Al5O12Y3 garnet
functional: GW (G0W0@r2SCAN)
calculated Eg (direct): 7.42 eV
spectral weight of the quasiparticle peak at the VBM: 0.80
spectral weight of the quasiparticle peak at the CBM: 0.85
calculated energy gap including spin-orbit interaction: 7.41 eV
calculated smallest direct gap including spin–orbit coupling (SOC): 7.41 eV
experiment: optical gap 6.2 eV (garnet, approximate, ultraviolet absorption), band gap 6.6 eV (garnet)

ST12 Ge, calculated at 300 K
functional: r²SCAN
κL along a: 19 W/m·K
κL along b: 19 W/m·K
c-axis phonon thermal conductivity kph: 14 W/m·K
experiment: Ge (Fd-3m): thermal conductivity 60 W/(m K) (bulk); Ge (diamond, Fd-3m): thermal conductivity 0.59 W/(cm K) (298 K)

MoO5V (space group P4/n)
functional: r²SCAN
volume: 13.4 Å³/atom
experiment: volume 13.30 Å³/atom (diffraction)

BaNpRb2S4 (space group P2/m)
functional: r2SCAN+rVV10
saturation magnetisation μ_0M_s: 0.14 T

Bi3In5S12 (space group C2/m), substitutional N on the S site (NS), atomic position 4i: 0.19, 0, 0.35
functional: r2SCAN with HSE06 band edges
remark: further charges may be stable
luminescence band width at 300 K for capture of an electron by the defect with charge 0: 0.45 eV

ScTl (space group P4/mmm)
functional: r²SCAN
real part of the dielectric function at 633 nm: 2.9
optical dielectric constant (imaginary part, 633 nm): 22

P2Ru2SSe (space group P-1), superlattice period 4 + 4
functional: r²SCAN
formation energy from the elements: -0.60 eV per atom

ScZr4 (space group I4/m)
functional: GGA-PBEsol
in-plane ρλ product: 9.158 10⁻¹⁶ Ω m²
product of resistivity and electron mean free path along the c direction: 7.843 10⁻¹⁶ Ω m²
Voigt-Reuss-Hill Poisson ratio ν_VRH: 0.329
aggregate compressional wave velocity VP: 4.653 km/s
polycrystalline shear wave velocity: 2.351 km/s
Debye temperature derived from elastic moduli: 278.9 K

O3SrZr (space group P4mm)
functional: r²SCAN
formation energy from the elements: -3.54 eV per atom
experiment: O3SrZr (Pnma): formation enthalpy -1767.3 kJ/mol (298 K)

SiO2 (space group I-42d)
functional: DD-RSH-CAM
calculated max. energy gap near EF: 11.26 eV
calculated energy gap between occupied and unoccupied states: 11.26 eV
experiment: SiO2 (amorphous, fused silica): band gap 9.0 eV (298 K)

Fe3Ti/a-Al2O3 interface
functional: r2SCAN with HSE06 band edges
remark: a learned potential made the glass; doubtful
Schottky barrier height for holes: 4.256 eV

La2NiIrO6 (space group P-1)
functional: r2SCAN+U
mean Bader atomic volume of lanthanum: 17.5 Å^3
mean Bader atomic volume of nickel: 8.3 Å^3
mean Bader atomic volume of iridium: 11.8 Å^3
mean Bader atomic volume of oxygen: 11.4 Å^3